Computed values

Compound  Space group  System  Functional  Remark  Result  expt.
Y3PtAl5  P-62m, No. 189  -  DFT-r2SCAN  -  R at λ = 450 nm 49 %; R at λ = 550 nm 54 %; R at λ = 633 nm 54 %; R at λ = 650 nm 54 %  -
VNi2  Cmcm, No. 63  -  DFT-r2SCAN  -  μ_V 0.66 μ_B  -
TlFeBr5  P-1, No. 2  -  r2SCAN+U+rVV10  -  average electron effective mass 3.30 mₑ  -
BaMgAu2In2  P-3m1, No. 164  -  PET-MAD-S 1.6 (machine-learned potential)  -  elastic constant C44 14.82 GPa; Poisson's ratio from the Hill-averaged bulk and shear moduli 0.350; longitudinal acoustic velocity (polycrystalline average) 3.159 km s⁻¹; transverse elastic wave velocity in the polycrystal 1.518 km s⁻¹; Debye temperature from elastic wave velocities 172.6 K  -
Li2ScPuSe4  P2/m, No. 10  -  DFT-HSE06  -  calculated minimum direct band gap 1.41 eV  -
VRh4CuGa2  P4/mmm, No. 123  -  r2SCAN + spin-orbit coupling  -  m_orb(V) for M ∥ c 0.006 μ_B; V orbital moment for magnetization along the a axis -0.003 μ_B  -
Rb2CaMgSb2  P-4m2, No. 115  -  DFT-r2SCAN  -  lowest zone-center optical phonon frequency (negative if imaginary) 58.03 cm⁻¹; mean clamped-ion dielectric constant 6.049; polarization-averaged long-wavelength refractive index 2.459  -
Ga3SiCN3  Pm  -  r2SCAN+rVV10  -  wavenumber of the lowest optical phonon at the Γ point 147 cm⁻¹; maximum zone-center phonon frequency with LO-TO splitting 901 cm⁻¹; mean infrared-active phonon frequency 547 cm⁻¹  -
alpha-Zn3V2O8  -  temperature: 300 K  DFT-r2SCAN  -  frequency at 50% cumulative lattice thermal conductivity 57 cm⁻¹; frequency at 90% cumulative lattice thermal conductivity 176 cm⁻¹  -
Ca4La2Sb3O2  I4/mmm, No. 139  -  r2SCAN+rVV10  -  formation energy per atom -2.04 eV atom⁻¹  -
LaCu2O4  C2/m  -  r2SCAN+U  -  formation energy per atom -1.83 eV atom⁻¹  -
Hf5Ge3  P63/mcm, No. 193  -  DFT-r2SCAN  -  mean atomic volume 19.0 A^3/atom  -
KWO(P2O7)  P21/c  -  r2SCAN+U  -  mean atomic volume 14.4 A^3/atom  volume = 14.34 Å³/atom (293 K, diffraction)
Zn2OS  I-42d, No. 122  Al substitutional on Zn (AlZn)  r2SCAN with HSE06 band edges  -  (0/1+) charge transition level above the VBM 2.53 eV; (0/1+) charge transition level below the CBM 0.03 eV  -
FrSbCl6  C2/c, No. 15  -  r2SCAN+rVV10  -  energy separation between the two highest valence bands 0.00 eV  -
monoclinic SrNb2O6  -  W substitutional on Nb (WNb), crystallographic site 4e, x/a = 0.01, y/b = 0.53, z/c = 0.14  DD-RSH-CAM  further charges may be stable  (0/1+) charge transition level above the VBM 4.58 eV; (0/1+) charge transition level below the CBM 1.04 eV  -